{"formula": "V2Te", "sg": "P4/nmm", "xc": "r2SCAN+rVV10", "magnetic moment [μB/atom]": 0.0}
{"formula": "zinc blende Si₀.₅Ge₀.₅", "case": "+1.2% uniaxial strain along [001]", "xc": "HSE06", "remark": "without LO-TO splitting", "highest zone-center phonon [cm-1]": 421, "measured": "Si0.5Ge0.5 (diamond-type random alloy, Fd-3m): highest zone-centre phonon = 490 cm⁻¹ (film, 300 K, Raman scattering)"}
{"formula": "orthorhombic Ag₂PdO₂", "sg": "Immm, No. 71", "case": "on the r2SCAN structure", "xc": "QSGW with the vertex", "calculated band gap [eV]": 1.3}
{"formula": "LuTiGe4", "sg": "Amm2", "xc": "PET-OMAD-S (machine-learned potential)", "bulk modulus [GPa]": 93}
{"formula": "In2NP", "sg": "P3m1", "case": "at 0.5 GPa", "xc": "r2SCAN", "change in volume [%]": -0.555}
{"formula": "orthorhombic CaBi₂O₅", "sg": "Cmcm, No. 63", "xc": "r2SCAN", "volume [Å³/atom]": 17}
{"formula": "rhombohedral Sr₃WO₆", "sg": "R3̄, No. 148", "case": "H in an interstitial position (Hᵢ)", "xc": "r2SCAN with HSE06 band edges", "zero phonon line (hole capture at charge 0) [eV]": 3.63, "relaxation energy (hole capture at charge 0) [eV]": 0.99, "mean phonon energy (hole capture at charge 0) [meV]": 76, "lower bound on the Huang Rhys factor (hole capture at charge 0)": 12.9, "classical barrier to nonradiative capture (hole capture at charge 0) [eV]": 1.77, "emission peak if radiative (hole capture at charge 0) [eV]": 2.64}
{"formula": "Na2NiF5", "sg": "C2/c", "xc": "r2SCAN+U", "electron density of states mass [m_e]": 21, "effective density of conduction states at 300 K [per cm³]": 2.5e+21, "distance to the next conduction band of its spin [eV]": 1.44, "hole mass [m_e]": 20, "hole density of states mass [m_e]": 18, "effective density of valence states at 300 K [per cm³]": 2e+21}
{"formula": "cubic Mg₆Bi₂AsN", "sg": "Fm3̄m, No. 225", "xc": "r2SCAN + SOC", "remark": "The undoped crystal's own electrons and holes change the coefficient by 10 μV/K or more up to 10¹⁸ per cm³ at 600 K and up to 10¹⁹ at 900 K, and the second set's often at heavier doping and lower temperature too. Those values, of which some even have their sign reversed, hang on the gap, and on giving electrons and holes the same relaxation time. r2SCAN usually makes a gap too narrow. HSE06 gives these bands a gap of 0.39 eV", "undoped Seebeck coefficient with scattering by density of states (300 K) [μV/K]": -526, "undoped Seebeck coefficient with scattering by density of states (600 K) [μV/K]": -247, "undoped Seebeck coefficient with scattering by density of states (900 K) [μV/K]": -163}
{"formula": "monoclinic Ta₂Rh₃Pt₄", "sg": "C2/m, No. 12", "xc": "r2SCAN", "shear modulus [GPa]": 118, "Young's modulus [GPa]": 309, "Poisson ratio": 0.32, "density [g/cm³]": 17.8, "hydrostatic bulk modulus [GPa]": 280, "universal anisotropy index": 0.54}
{"formula": "monoclinic Ba₂CoTiO₆", "sg": "C2/m, No. 12", "xc": "r2SCAN+U", "remark": "without LO-TO splitting", "highest zone-center phonon [cm-1]": 784}
{"formula": "orthorhombic Y₂Mg₃In₃", "sg": "Pmmm, No. 47", "xc": "r2SCAN", "calculated band gap [eV]": 0.0}
{"formula": "tetragonal CuZn₂GaTe₄", "sg": "I4̄2m, No. 121", "xc": "HSE06 + SOC", "undoped Seebeck coefficient (900 K) [μV/K]": -174}
{"formula": "tetragonal Na₂Fe₂OSe₂", "sg": "I4/mmm, No. 139", "xc": "HSE06", "calculated least direct gap [eV]": 2.85}
{"formula": "orthorhombic CaNi₂O₄", "sg": "Pbcm, No. 57", "xc": "r2SCAN+U", "calculated band gap [eV]": 0.2}
{"formula": "cubic SiC₂N₄ (110)/cubic GaAs (110) junction", "xc": "r2SCAN+rVV10", "shortest distance across [Å]": 1.93}